Antimony
First ionization energy: 8.61 eV

Tungsten
First ionization energy: 7.86 eV

Arsenic
First ionization energy: 9.79 eV

Lead
First ionization energy: 7.42 eV

Gallium
First ionization energy: 6.00 eV

Chlorine
First ionization energy: 12.97 eV

Aluminum
First ionization energy: 5.99 eV

Silver
First ionization energy: 7.58 eV

Bk
First ionization energy: 6.20 eV

Neon
First ionization energy: 21.56 eV